Simulation summary

Sr2Pt7GaP3 (I-4m2)
functional: r2SCAN
hyperbolic bandwidth: 0.00 eV
mean imaginary part of the interband dielectric function from 800 to 2500 nm: 35

C₁₁H₉F₂N₅OS (P1̄)
functional: r2SCAN+rVV10
volume per atom: 10.2 A^3/atom

BaZn2O3 (Immm)
functional: LDA
volume per atom: 12.7 A^3/atom

α-CV₂, at 10 GPa
functional: MACE-MPA-0 (machine-learned potential)
volume per atom: 10.6 A^3/atom
expt.: CV2 (Pbcn) at ambient pressure: volume = 10.99 Å³/atom (diffraction)

HfZrZn2 (P4/mmm)
functional: r2SCAN
D(E_F): 0.18 per eV per atom

Sc₃IrC₄ (Immm), free carriers (electrons)
functional: r2SCAN with spin–orbit coupling
remark: The undoped crystal's own electrons and holes change the coefficient by 10 μV/K or more up to 10²¹ per cm³ at 300 K, up to 10²¹ at 600 K and up to 10²¹ at 900 K, and the second set's often at heavier doping and lower temperature too. Those values, of which some even have their sign reversed, hang on the overlap, and on giving electrons and holes the same relaxation time. r2SCAN can close a real gap
thermopower at room temperature for a doping level of 1e+18 cm⁻³: 8 uV/K
thermopower at room temperature for a doping level of 1e+19 cm⁻³: 8 uV/K
thermopower at room temperature for a doping level of 1e+20 cm⁻³: 8 uV/K
thermopower at room temperature for a doping level of 1e+21 cm⁻³: 9 uV/K

Y5Ge3C (P63/mcm), (0001) surface
functional: r2SCAN
surface energy: 1.07 J/m²

C10H30N4NiO6 (P-1)
functional: r2SCAN+rVV10
shear elastic modulus: 5.8 GPa
Young's modulus of elasticity: 15.3 GPa
Poisson's coefficient ν: 0.33
mass per unit volume: 1.52 g/cc
bulk modulus B: 14.9 GPa
universal anisotropy index A^U: 2.6

Sc3Ir2PdSn3 (P-62m)
functional: r2SCAN
a-axis resistivity at room temperature: 94 μΩ cm
resistivity parallel to c at room temperature: 24 μΩ cm

LaNiAl₄Ge₂ (R3̄m)
functional: r2SCAN
mean La Bader volume: 22.9 Å3
mean Ni Bader volume: 30.3 Å3
mean Al Bader volume: 9.1 Å3
mean Ge Bader volume: 33.2 Å3

strontium nitrate (Pa3̄), vacant oxygen site, in equilibrium with the phases into which the crystal would decompose
functional: r2SCAN with HSE06 band edges
defect formation energy of the +1 charge state for E_F at the valence band edge: -0.56 eV
defect formation energy of the 0 charge state for E_F at the valence band edge: 0.86 eV
defect formation energy of the -1 charge state for E_F at the valence band edge: 6.79 eV

9R-barium manganite
functional: r2SCAN+U
a-axis thermal pressure coefficient at room temperature: 3.9 MPa/K
compressive thermal stress along b per unit temperature rise in a fixed cell at room temperature: 3.9 MPa/K
∂P_c/∂T at constant strain at room temperature: 3.5 MPa/K

Li₆CuB₄O₁₀ (P1)
functional: r2SCAN+U
E_hull: 38 meV atom⁻¹
mass per unit volume: 2.64 g/cc

Y₂ScAlS₆ (R3)
functional: r2SCAN
compression modulus: 79 GPa

CmOBr (P4/nmm)
functional: r2SCAN+rVV10
CBM effective mass: 1.80 m_0

Ir2ZnSi (Cmcm)
functional: r2SCAN
imaginary part of the interband dielectric function at 3 eV: 11
imaginary part of the interband dielectric function at 5 eV: 9.3

Gd2RhAl3 (P63/mmc)
functional: r2SCAN
magnetic moment per atom: 0.00 μB per atom

YAlTeO6 (P-31c), Cr on Te's site
functional: HSE06
remark: further charges may be stable
(0/+) donor level above the valence band: 1.34 eV
(0/+) donor level below the conduction band: 4.29 eV
(-/0) acceptor level above the valence band: 1.68 eV
(-/0) acceptor level below the conduction band: 3.95 eV
(2-/-) double acceptor level above the valence band: 2.65 eV
(2-/-) double acceptor level below the conduction band: 2.99 eV

Hf₂GaC (P6₃/mmc), slab: large
functional: RPBE
remark: −0.53 eV on another face
RPBE-calculated hydrogen adsorption energy ΔE_H*: -1.32 eV

Be₅Te₃Se₂ (I4̄m2)
functional: r2SCAN shifted to the HSE06 gap with spin–orbit coupling
calculated absorption threshold measured from the band-gap energy: 1.38 eV
direct absorption onset at α = 10 μm⁻¹: 4.52 eV
α_dir(589 nm): 0.00 per μm
maximum theoretical PV efficiency for a 0.5-micrometer-thick absorber (direct absorption only): 1.3 %

Bi₃ScO₆ (R3̄), nitrogen at the oxygen position, site 18f at 0.02 0.17 0.88, in the growth that favours it most
functional: r2SCAN with HSE06 band edges
remark: further charges may be stable
energy of defect formation with the Fermi level at the gap centre: 2.70 eV

Ag₂Bi₂ZrO₄Se₂ (I4/mmm)
functional: r2SCAN+D3(BJ)
mass per unit volume: 8.729 g/cc
average nearest-neighbour interatomic distance: 2.446 Å
lattice parameter a: 3.818 Å
c-axis length: 24.72 Å
avg. NN distance at the Ag site (8 neighbors): 2.730 Å

Fe₂Ru₂Pt₄Ni₅ (Cm)
functional: PET-OMat-S (machine-learned potential)
compression modulus: 169 GPa

Sr₃CaBr₈ (I4/mmm)
functional: evGW0@PBEsol
calculated lowest direct bandgap: 6.014 eV